DFT results

crystal  symmetry  experiment  method  remark  result
Mn2Fe3Al3  Immm  -  r²SCAN  -  maximum phonon wavenumber 394 cm-1; average phonon frequency ⟨ω⟩ 233 cm-1; Debye temperature from the mean phonon frequency 447 K; maximum phonon gap 11 cm-1; zero-point vibrational energy 43.3 meV per atom; specific heat at constant volume at 298 K 0.497 J/g·K
full-Heusler Fe2VSi  -  -  r²SCAN  -  maximum phonon wavenumber 414 cm-1; average phonon frequency ⟨ω⟩ 262 cm-1; Debye temperature from the mean phonon frequency 503 K; maximum phonon gap 9 cm-1; zero-point vibrational energy 48.8 meV per atom; specific heat at constant volume at 298 K 0.455 J/g·K
Na5Gd4Si4O16F  I-4  -  r²SCAN  -  maximum phonon wavenumber 1031 cm-1; highest zone-centre LO frequency 1025 cm-1; average phonon frequency ⟨ω⟩ 380 cm-1; Debye temperature from the mean phonon frequency 729 K; maximum phonon gap 281 cm-1; zero-point vibrational energy 70.7 meV per atom
MnGa2S4  C2/c  -  r²SCAN  -  maximum phonon wavenumber 441 cm-1; average phonon frequency ⟨ω⟩ 215 cm-1; Debye temperature from the mean phonon frequency 412 K; maximum phonon gap 10 cm-1; zero-point vibrational energy 40.0 meV per atom; specific heat at constant volume at 298 K 0.486 J/g·K
Li2SrTa2O7  Cmcm  -  r²SCAN  -  maximum phonon wavenumber 923 cm-1; average phonon frequency ⟨ω⟩ 348 cm-1; Debye temperature from the mean phonon frequency 667 K; maximum phonon gap 7 cm-1; zero-point vibrational energy 64.6 meV per atom; specific heat at constant volume at 298 K 0.404 J/g·K
SrGaIrO5  C2/c  -  r²SCAN  -  maximum phonon wavenumber 768 cm-1; average phonon frequency ⟨ω⟩ 357 cm-1; Debye temperature from the mean phonon frequency 685 K; maximum phonon gap 0 cm-1; zero-point vibrational energy 66.4 meV per atom; specific heat at constant volume at 298 K 0.354 J/g·K
HoPdZn  P-62m  -  r²SCAN  -  maximum phonon wavenumber 184 cm-1; average phonon frequency ⟨ω⟩ 109 cm-1; Debye temperature from the mean phonon frequency 210 K; maximum phonon gap 15 cm-1; zero-point vibrational energy 20.3 meV per atom; specific heat at constant volume at 298 K 0.217 J/g·K
Sr2YAlS5  Cmc21  -  r²SCAN  -  maximum phonon wavenumber 519 cm-1; highest zone-centre LO frequency 519 cm-1; average phonon frequency ⟨ω⟩ 203 cm-1; Debye temperature from the mean phonon frequency 390 K; maximum phonon gap 52 cm-1; zero-point vibrational energy 37.8 meV per atom
SrIrCl6  C2/c  -  r2SCAN+rVV10  may be too low, without LO-TO splitting  maximum phonon wavenumber 356 cm-1
CaInF3  R3m  -  r²SCAN  -  maximum phonon wavenumber 437 cm-1; highest zone-centre LO frequency 437 cm-1; average phonon frequency ⟨ω⟩ 195 cm-1; Debye temperature from the mean phonon frequency 374 K; maximum phonon gap 23 cm-1; zero-point vibrational energy 36.2 meV per atom
alpha-GaPO4  P3121  -  r²SCAN  -  maximum phonon wavenumber 1194 cm-1; highest zone-centre LO frequency 1194 cm-1; average phonon frequency ⟨ω⟩ 505 cm-1; Debye temperature from the mean phonon frequency 969 K; maximum phonon gap 353 cm-1; zero-point vibrational energy 94.0 meV per atom
Ba4CaCu2O6(CO3)  Amm2  -  r²SCAN  -  maximum phonon wavenumber 1470 cm-1; highest zone-centre LO frequency 1469 cm-1
ZrNi2P2  I4/mmm  -  r²SCAN  -  maximum phonon wavenumber 447 cm-1; average phonon frequency ⟨ω⟩ 230 cm-1; Debye temperature from the mean phonon frequency 441 K; maximum phonon gap 33 cm-1; zero-point vibrational energy 42.7 meV per atom; specific heat at constant volume at 298 K 0.409 J/g·K
TlPO4  Cmcm  -  r²SCAN  -  maximum phonon wavenumber 1139 cm-1; highest zone-centre LO frequency 1139 cm-1; average phonon frequency ⟨ω⟩ 445 cm-1; Debye temperature from the mean phonon frequency 854 K; maximum phonon gap 241 cm-1; zero-point vibrational energy 82.8 meV per atom
MgGaAlO4  P4122  -  r²SCAN  -  maximum phonon wavenumber 808 cm-1; highest zone-centre LO frequency 808 cm-1; average phonon frequency ⟨ω⟩ 443 cm-1; Debye temperature from the mean phonon frequency 850 K; maximum phonon gap 0 cm-1; zero-point vibrational energy 82.4 meV per atom
monoclinic Gd2O3  C2/m  Debye temperature 362 K (polycrystal, from elastic constants, sonic resonance)  r²SCAN  -  maximum phonon wavenumber 600 cm-1; highest zone-centre LO frequency 593 cm-1; average phonon frequency ⟨ω⟩ 282 cm-1; Debye temperature from the mean phonon frequency 540 K; maximum phonon gap 0 cm-1; zero-point vibrational energy 52.4 meV per atom